Simulation summary

- AlB2-type MgB2 [P6/mmm]: PBEsol, Reuss's bound at 300 K Reuss bulk modulus at 300 K by PBEsol 139.8 GPa [measured: bulk modulus 151 GPa (X-ray powder diffraction in diamond anvil cell)]
- BePtPd [P4/mmm]: PBEsol, Reuss's bound at 300 K Reuss bulk modulus at 300 K by PBEsol 207.4 GPa
- Mg2Pd5Hg2Zn [P4/mmm]: PBEsol, Reuss's bound at 300 K Reuss bulk modulus at 300 K by PBEsol 121.1 GPa
- niobium(II) oxide [Pm-3m]: PBEsol, Reuss's bound at 300 K Reuss bulk modulus at 300 K by PBEsol 256 GPa